Computed values

Formula; Symmetry; Case; experiment; Theory; Remark; Result
ordered MoSSe₀.₅Te₀.₅; -; nanosheet, isotropic in-plane strain of +2.4%; -; HSE06 hybrid DFT; -; "mean distance to the nearest neighbour 2.470 Å; height between the outermost atoms 3.441 Å; shortest distance from Te to its first shell of neighbours 2.700 Å; longest distance from Te to its first shell of neighbours 2.708 Å"
ordered Sr₀.₅Ca₀.₅Ge₂; Immm; -; -; r2SCAN meta-GGA; -; "colour CIELAB (L*) 69; colour CIELAB (a*) 2; colour CIELAB (b*) -9; colour CIELAB (C*) 9"
Y2TiPt4Al3; P-4m2; -; -; r2SCAN meta-GGA; -; "plasma frequency 2.77 eV; rms Fermi velocity 3.03 ×10⁵ m/s; resistivity times mean free path 21.3 ×10⁻¹⁶ Ω m²; lowest plasma frequency 0.64 eV; highest plasma frequency 3.36 eV; resistivity times mean free path along best axis 14.5 ×10⁻¹⁶ Ω m²"
Ti₅Ru₆In; Immm; -; -; r2SCAN meta-GGA; -; volume 14.7 Å³/atom
Gd₄Po₃S₄; C2/m; -; -; r2SCAN+rVV10; -; "energy above hull 0.0 meV/atom; cohesive energy 5.21 eV/atom; density 7.20 g/cm³; formation energy with spin-orbit coupling -1.821 eV/atom"
CTe₂; Pa-3; -; -; rev-vdW-DF2; -; density of states within about 0.4 eV of the Fermi level 0.520 states/eV per atom
Cd₂Sn₃O₈; C2/m; -; -; DFT (PBEsol); -; "shear modulus (Hill average) 35.71 GPa; Young's modulus (Hill average) 96.84 GPa; Poisson's ratio (Hill average) 0.356; longitudinal speed of sound in a polycrystal 4.902 km/s; transverse speed of sound in a polycrystal 2.319 km/s"
Ba₂Zn₃In; Fmmm; -; -; r2SCAN meta-GGA; -; "plasma frequency 3.25 eV; rms Fermi velocity 3.73 ×10⁵ m/s; resistivity times mean free path 21.0 ×10⁻¹⁶ Ω m²; lowest plasma frequency 2.65 eV; highest plasma frequency 3.53 eV; resistivity times mean free path along best axis 18.4 ×10⁻¹⁶ Ω m²"
LiTlHfF₆; P-31c; -; -; r2SCAN meta-GGA; -; "theoretical least direct gap 6.13 eV; theoretical band gap with spin-orbit coupling 5.61 eV"
Mg₅CrS₆; C2/m; (131)-oriented surface, terminated by Mg₅CrS₆ over Mg₅CrS₆, from the bulk band edges; -; r2SCAN meta-GGA; -; surface electron affinity 3.15 eV
LiSi₂N₃; Cmc2₁; -; -; r2SCAN meta-GGA; -; "strongest Raman line 355 cm-1; strongest Raman line percent of area 47; strongest Raman line efficiency 65 ×10⁻⁹ per cm per sr; total Raman efficiency 140 ×10⁻⁹ per cm per sr; mean electronic permittivity 4.02"
La₄CoZn₃; P4/mmm; -; -; r2SCAN meta-GGA; -; "states at the Fermi level per eV per atom of its element (La 5d) 1.11; states at the Fermi level per eV per atom of its element (La 4f) 0.11; states at the Fermi level per eV per atom of its element (Co 3d) 0.26; states at the Fermi level per eV per atom of its element (Zn 3d) 0.018"
amorphous Al52Si27Mg13Ti8 oxide; -; -; -; a learned potential; -; "density 2.732 g/cm³; number density 78.978 atoms/nm³; mean coordination of the cations 4.366"
Sr2Zn2O2TeSe; P3m1; -; -; r2SCAN meta-GGA; -; "nearest neighbours (Zn–O) 1.89 Å; nearest neighbours (Sr–O) 2.45 Å; nearest neighbours (Zn–Se) 2.53 Å; nearest neighbours (Zn–Te) 2.63 Å"
TiNbMoAl; P4mm; +1.8% shear strain between [001] and [110]; -; SevenNet-0 (machine-learned potential); -; lowest optical phonon at the zone centre (negative if imaginary) 119.2 cm⁻¹
Pd9Al2Sb; P4/mmm; -; -; r2SCAN meta-GGA; -; "electrons per atom (filled shells, Sb 5p) 3.0; band centre from the Fermi level (filled shells, Sb 5p) -4.87 eV"
MgP₂O₆; C2/c; point defect v_Mg (q = 0), 4c position, (x, y, z) = (0.25, 0.25, 0), magnesium-rich environment; -; r2SCAN meta-GGA; -; "unrelaxed formation energy 12.16 eV; change of net moment 2 μB"
Bi(TeO3)I; P21/c; -; -; r2SCAN+rVV10; -; "exfoliation energy 20.0 meV/Å²; exfoliation energy 47 meV/atom; layer ionisation energy 6.54 eV"
Li₃DyEr₂S₆; C2/m; -; -; r2SCAN meta-GGA; -; distance to the next valence band 0.05 eV
β-WB; Cmcm; point defect Ga_B, 1 out of 14; -; SOGGA; -; density of states within about 0.4 eV of the Fermi level 0.379 states/eV per atom
Ba₃NiO₄; R-3c; under uniaxial strain of -1.2% in the [11-20] direction; -; HSE06 hybrid DFT; -; lowest optical phonon at the zone centre (negative if imaginary) -687.4 cm⁻¹
Zr₂N₂O; I4/mmm; -; -; r2SCAN meta-GGA; doubtful; electron effective mass 0.37 m_e
ordered Hf₀.₅Ti₀.₅RhBi; Pm; -; -; r2SCAN meta-GGA; -; "electron density of states mass 2.8 m_e; effective density of conduction states at 300 K 1.2e+20 per cm³; distance to the next conduction band 0.00 eV; hole mass 0.67 m_e; hole density of states mass 1.9 m_e; effective density of valence states at 300 K 6.8e+19 per cm³"
NaSrInCl₆; P-31c; -; -; HSE06 hybrid DFT; -; theoretical band gap 4.95 eV
CsAgBr₂; P4/nmm; -; -; HSE06 hybrid DFT; -; theoretical band gap 3.14 eV
CaSi3Ge; Fmm2; -; -; DFT-LDA; doubtful: it includes the strain energy of another functional's geometry; formation energy -0.14 eV/atom
NiGa₂O₄; Imma; -; -; r2SCAN+U shifted to the HSE06 gap; -; "refractive index at 589 nm (along a) 1.96; refractive index at 589 nm (along b) 1.98; refractive index at 589 nm (along c) 1.97"
SrO; P6₃/mmc; -; SrO (Fm-3m): volume 17.19 Å³/atom (298 K, diffraction); r2SCAN+D3(BJ); -; volume 16.7 Å³/atom
wurtzite AlN; -; Y_Al-Ge_Al complex; -; HSE06 hybrid DFT; -; "metastable transition level above valence band (+1/0) 4.85 eV; metastable transition level below conduction band (+1/0) 0.75 eV"
CuBiO₃; P2₁/c; (001)-oriented surface, 8.4 Å slab; -; r2SCAN meta-GGA; -; theoretical smallest direct gap 0.766 eV
Hf₄B₂GeZn; P-6m2; -; -; PET-MAD-S 1.6 (machine-learned potential); -; volume 17.1 Å³/atom
ordered Ta₁.₅Nb₁.₅B₂; Amm2; -; -; r2SCAN meta-GGA; -; "elastic constant (C11) 478 GPa; elastic constant (C12) 140 GPa; elastic constant (C13) 138 GPa; elastic constant (C22) 486 GPa; elastic constant (C23) 164 GPa; elastic constant (C33) 487 GPa"